Computed values

## BaZnOS (space group Cmcm), on the r2SCAN structure
PBEsol with ACBN0's U's results
calculated band-gap energy: 2.8 eV
lab value: band gap 3.9 eV (powder, diffuse reflectance)

## Ge₄Se₃Te (space group Pm, monoclinic), [010] axis strained uniaxially by +1.6%
rSCAN results
calculated band-gap energy: 0.8 eV

## GaSeBr (space group Pmn21)
r2SCAN+rVV10 results
calculated band-gap energy: 2.6 eV

## AgLi₂IrH₆ (space group P3̄m1, trigonal), +1% biaxial strain in (0001), no Poisson relaxation
HSEsol results
calculated band-gap energy: 3.0 eV